Simulation summary

Crystal & Symmetry & System & Functional & Remark & Result & measured \\
\hline
Cd$_{3}$SSe$_{2}$ & #119 & - & PW91 & - & calculated min. direct gap 0.577 eV & - \\
CaCu$_{5}$ & #191 & - & LDA & - & density of states N(E) averaged over approximately E$_{F}$ ± 0.2 eV 0.437 states/eV per atom & - \\
geikielite (magnesium metatitanate) & - & - & HSE06 & - & calculated direct gap E$_{g}$^dir 5.30 eV & band gap = 3.7 eV (298 K) \\
ordered Rb$_{0.5}$K$_{0.5}$Au & #141 & - & GGA-PBE & - & net magnetization 0.00 Bohr magnetons per atom & - \\
CaOs$_{2}$Si$_{2}$ & #139 & - & r²SCAN & - & net magnetization 0.00 Bohr magnetons per atom & - \\
LaZn3 & Pm-3m & - & GGA-PBEsol & without LO-TO splitting & top zone-centre optical mode 154 1/cm & - \\
Rb$_{2}$ZrBr$_{2}$Cl$_{4}$ & #87 & - & r²SCAN & - & ion-clamped dielectric constant 3.07 & - \\
beta-zirconium monosilicide & - & - & r²SCAN & - & atomic volume 17.6 Å^3/atom & volume = 17.49 Å³/atom (diffraction) \\
BiSbS$_{3}$ & #11 & - & r²SCAN & - & E$_{f}$ -0.31 eV atom⁻¹ & - \\
TiTa2WN4 & P-6m2 & - & r²SCAN & - & density 13.00 g/cm3; atomization energy per atom 7.12 eV atom⁻¹; density of states at the Fermi level 0.16 per eV per atom & - \\
Ba2PCl & R-3m & - & r²SCAN & - & atomic volume 35.5 Å^3/atom & volume = 35.15 Å³/atom (diffraction) \\
BiAsTe$_{2}$Se & #160 & - & r²SCAN+rVV10 & - & static dielectric constant ε$_{0}$ 181.8 & - \\
In$_{2}$AlSbAs$_{2}$ & #119 & ε$_{biax}$ = -2% in the (001) plane & GGA-PBE & - & lowest zone-centre optic mode frequency (negative when imaginary) 37.67 1/cm & - \\
KLi$_{3}$PbO$_{4}$ & #2 & - & r²SCAN & - & net magnetization 0.00 Bohr magnetons per atom & - \\
GaAl$_{3}$P$_{2}$As$_{2}$ & #115 & - & GGA-PBEsol & without LO-TO splitting & top zone-centre optical mode 431 1/cm & - \\
ZrTi3H4 & Cmmm & - & GGA-PBEsol & - & E$_{f}$ -0.43 eV atom⁻¹ & - \\
GeSb2As2Te4 & P3m1 & - & vdW-DF3-opt2 & - & E$_{f}$ -0.04 eV atom⁻¹ & - \\
NbTi$_{3}$N$_{4}$ & #65 & - & GGA-PBEsol & - & density of states N(E) averaged over approximately E$_{F}$ ± 0.2 eV 0.419 states/eV per atom; G$_{H}$ 194.3 GPa; E$_{Hill}$ 481.9 GPa; Hill-averaged Poisson ratio 0.240; longitudinal acoustic velocity (polycrystalline average) 9.481 km/s; polycrystalline shear wave velocity 5.547 km/s & - \\
Ag3Ti2F14 & P-1 & - & r²SCAN+U & - & density 3.52 g/cm3; formation energy with respect to competing phases 49 meV/atom; density of states at the Fermi level 0.05 per eV per atom & - \\
BaIr$_{2}$P$_{2}$ & #139 & - & r²SCAN+rVV10, from the optical spectrum & - & Drude plasma frequency 4.34 eV & - \\
cubic zirconium monocarbide & - & at 2 GPa & r²SCAN & without LO-TO splitting & top zone-centre optical mode 413 1/cm & ZrC (Fm-3m) at ambient pressure: zone-centre TO phonon = 13 THz (zone-centre optical mode, TO and LO not distinguished) \\
ordered Na$_{1.25}$Li$_{0.75}$Te & #215 & - & GGA-PBEsol & - & static dielectric constant ε$_{0}$ 8.8 & - \\
chromium sesquisulfide (Cr$_{2}$S$_{3}$) & #71 & - & r²SCAN+rVV10 & - & E$_{f}$ -0.98 eV atom⁻¹ & Cr2S3 (phase not stated): formation enthalpy = -110 kcal/mol (298 K) \\
Mn$_{2}$Rh$_{2}$Pd$_{2}$InSn & #166 & - & r²SCAN & - & calculated VBM–CBM gap 0.00 eV & - \\
MnFeGa$_{6}$N$_{8}$ & #156 & - & r²SCAN & - & atomic volume 11.5 Å^3/atom & - \\
chalcopyrite LiInTe2 & I-42d & - & at 0 K, r²SCAN+rVV10 & - & maximum r$_{ij}$^S 6.13 pm/V; maximum clamped electro-optic figure of merit n³r 99.1 pm/V; best-direction ratio of clamped n³r to the dielectric constant along the field 10.80 pm/V & - \\
FeGa$_{2}$SiO$_{6}$ & #2 & - & GGA-PBE & - & maximum local moment m$_{max}$ 3.36 μB; magnetization 0.00 T; magnitude of the spin polarisation of the Fermi-level density of states 0.0 %; energetic preference for ferromagnetism over the lowest-lying alternative ordering -9 meV per magnetic atom & - \\
HgZnSTe & #160 & - & GGA-PBEsol & - & E$_{f}$ -0.33 eV atom⁻¹ & - \\
RbKO & P4/nmm & gap: HSE06, wavelength: 589, thickness: 500 & an independent-particle absorption spectrum (r²SCAN, shifted to HSE06's gap) & - & Abbe number 19.3 & - \\
Tl$_{2}$AgPTe$_{4}$ & #121 & - & r²SCAN+rVV10 & - & E$_{f}$ -0.12 eV atom⁻¹ & - \\
ε-hafnium dihydride & - & - & r²SCAN & - & maximum zone-center phonon frequency without the nonanalytic correction 1414 1/cm; min. optical phonon freq. 1023 1/cm; H vibrational wavenumber (in phase with its own images) 1192 1/cm & - \\
CaFeZnAs$_{2}$ & #14 & - & r²SCAN & - & DOS effective mass of electrons m$_{de}$ 2.07 m_0; minimum directional electron effective mass 0.73 m_0; electron effective mass in the heaviest direction 2.14 m_0; splitting between the lowest and next conduction bands at the conduction band minimum 0.40 eV; hole DOS mass 4.80 m_0; hole effective mass in the lightest direction 1.51 m_0 & - \\